Simulation summary

1. InB3P4 (P-4m2): PET-OMAD-S (machine-learned potential) min. optical phonon freq. at Γ (imag. as negative) 99.35 cm^-1, α$_V$/3 (300 K) 3.749 ×10⁻⁶ K⁻¹, overall Grueneisen parameter (T = 300 K) 0.686, heat capacity C$_p$ at 300 K 141.28 J/(mol K), S_298.15 130.24 J/(mol K)
2. chalcopyrite silver aluminum sulfide (AgAlS2) (No. 122): PET-OMAD-S (machine-learned potential) min. optical phonon freq. at Γ (imag. as negative) 35.30 cm^-1, α$_V$/3 (300 K) 3.661 ×10⁻⁶ K⁻¹, overall Grueneisen parameter (T = 300 K) 0.443, heat capacity C$_p$ at 300 K 88.12 J/(mol K), S_298.15 126.44 J/(mol K)
3. MgZn3Se4 (P-43m): PET-OMAD-S (machine-learned potential) α$_V$/3 (300 K) 6.436 ×10⁻⁶ K⁻¹, overall Grueneisen parameter (T = 300 K) 0.662, heat capacity C$_p$ at 300 K 188.64 J/(mol K), S_298.15 286.08 J/(mol K)
4. β-lead fluoride (PbF2): PBEsol, harmonic ratio of upper to lower edge frequency of the lowest phonon band gap (PBEsol, 1 if no gap) 1.18, zero-point vibrational energy calculated with PBEsol 28.0 meV atom⁻¹, harmonic lattice entropy at 298 K from PBEsol phonons 112.2 J/(mol K) [experiment: standard entropy = 27.35 cal/(mol K) (β, 298 K)]
5. KAgTe (No. 194), element: Ag: PBEsol, harmonic ratio of upper to lower edge frequency of the lowest phonon band gap (PBEsol, 1 if no gap) 1, zero-point vibrational energy calculated with PBEsol 17.3 meV atom⁻¹, harmonic lattice entropy at 298 K from PBEsol phonons 144.0 J/(mol K), vibrational heat capacity at 298 K from PBEsol harmonic phonon calculations 73.5 J/(mol K), normalized first moment of the Ag partial phonon DOS (PBEsol) 86 cm^-1, single-axis r.m.s. vibration amplitude of silver at 298 K calculated with the PBEsol functional 0.144 Å
6. CaCu5-type YCu$_5$ (No. 191): PBEsol min. optical phonon freq. at Γ (imag. as negative) 52.21 cm^-1, α$_V$/3 (300 K) 13.07 ×10⁻⁶ K⁻¹, overall Grueneisen parameter (T = 300 K) 1.770, heat capacity C$_p$ at 300 K 147.06 J/(mol K), S_298.15 208.02 J/(mol K)
7. Cs$_2$CuScCl$_6$ (No. 225): PBEsol, harmonic ratio of upper to lower edge frequency of the lowest phonon band gap (PBEsol, 1 if no gap) 1.1, zero-point vibrational energy calculated with PBEsol 23.0 meV atom⁻¹, harmonic lattice entropy at 298 K from PBEsol phonons 432 J/(mol K), vibrational heat capacity at 298 K from PBEsol harmonic phonon calculations 240 J/(mol K), octahedral rotation mode frequency from PBEsol (negative values denote imaginary modes) 71 cm^-1
8. WNiIr$_2$ (No. 63), element: Ni: PBEsol, harmonic ratio of upper to lower edge frequency of the lowest phonon band gap (PBEsol, 1 if no gap) 1, zero-point vibrational energy calculated with PBEsol 29.7 meV atom⁻¹, harmonic lattice entropy at 298 K from PBEsol phonons 134.0 J/(mol K), normalized first moment of the Ni partial phonon DOS (PBEsol) 207 cm^-1, PBEsol average force constant of nickel 152 N/m, single-axis r.m.s. vibration amplitude of nickel at 0 K calculated with the PBEsol functional 0.0382 Å
9. CaCu$_2$Si$_2$ (No. 139): PBEsol min. optical phonon freq. at Γ (imag. as negative) 107.2 cm^-1, α$_V$/3 (300 K) 12.85 ×10⁻⁶ K⁻¹, overall Grueneisen parameter (T = 300 K) 1.633, heat capacity C$_p$ at 300 K 116.05 J/(mol K), S_298.15 142.00 J/(mol K)
10. AlB2-type HfB2 (P6/mmm), at 5 GPa: PBEsol min. optical phonon freq. at Γ (imag. as negative) 461.9 cm^-1, α$_V$/3 (300 K) 4.326 ×10⁻⁶ K⁻¹, linear thermal expansion coefficient perpendicular to the c axis at 300 K 3.590 ×10⁻⁶ K⁻¹, CTE ∥ c at 300 K 5.797 ×10⁻⁶ K⁻¹, overall Grueneisen parameter (T = 300 K) 1.344, heat capacity C$_p$ at 300 K 47.55 J/(mol K) [experiment: HfB2 (P6/mmm) at ambient pressure: linear thermal expansion coefficient = 5.7 10⁻⁶/K, linear thermal expansion coefficient = 6.39 10⁻⁶/K (polycrystal, in the basal plane, 298 to 1023 K, high-temperature X-ray diffraction), linear thermal expansion coefficient = 6 10⁻⁶/K (along c, 300 K, high-temperature X-ray powder diffraction), heat capacity = 11.89 cal/(mol K) (293 K)]
11. hexagonal vanadium disilicide (VSi2): PET-OMat, by thermodynamic integration m.p. (universal ML force field) 1980 K, heat of fusion by a universal potential 132.0 kJ/mol, ΔV/V on melting (uMLIP) 14.5 % [experiment: melting point = 1650 °C]
12. CdPt (No. 187): PBEsol min. optical phonon freq. at Γ (imag. as negative) 83.62 cm^-1, α$_V$/3 (300 K) 13.56 ×10⁻⁶ K⁻¹, linear thermal expansion coefficient perpendicular to the c axis at 300 K 16.09 ×10⁻⁶ K⁻¹, CTE ∥ c at 300 K 8.511 ×10⁻⁶ K⁻¹, overall Grueneisen parameter (T = 300 K) 2.749, heat capacity C$_p$ at 300 K 50.96 J/(mol K)
13. Cd$_4$Te$_3$Se (No. 8): PBEsol α$_V$/3 (300 K) 3.513 ×10⁻⁶ K⁻¹, overall Grueneisen parameter (T = 300 K) 0.370, heat capacity C$_p$ at 300 K 194.56 J/(mol K), S_298.15 375.36 J/(mol K)
14. rock-salt sodium iodide (NaI), at 2 GPa: PBEsol α$_V$/3 (300 K) 25.96 ×10⁻⁶ K⁻¹, overall Grueneisen parameter (T = 300 K) 1.533, heat capacity C$_p$ at 300 K 50.28 J/(mol K), S_298.15 89.98 J/(mol K) [experiment: NaI (Fm-3m) at ambient pressure: linear thermal expansion coefficient = 45 10⁻⁶/K (300 K), heat capacity = 52.1 J/(mol K) (298.15 K, evaluated compilation), standard entropy = 98.53 J/(mol K) (298 K); NaI (rock salt, Fm-3m) at ambient pressure: Grüneisen parameter = 1.715 (single crystal, 295 K, thermodynamic)]
15. hexagonal lanthanum oxysulfide (La2O2S), at 8 GPa: PBEsol min. optical phonon freq. at Γ (imag. as negative) 115.8 cm^-1, α$_V$/3 (300 K) 6.057 ×10⁻⁶ K⁻¹, overall Grueneisen parameter (T = 300 K) 1.301, heat capacity C$_p$ at 300 K 108.45 J/(mol K), S_298.15 121.95 J/(mol K) [experiment: La2O2S (hexagonal, P-3m1) at ambient pressure: linear thermal expansion coefficient = 3 10⁻⁶/K (single crystal, in the basal plane)]
16. CsKNaCuSi$_4$ (No. 40): a learned potential, harmonic, at constant volume, on a structure that the potential relaxed and DFT didn't MLIP harmonic C$_V$(298 K) 183.2 J/(mol K)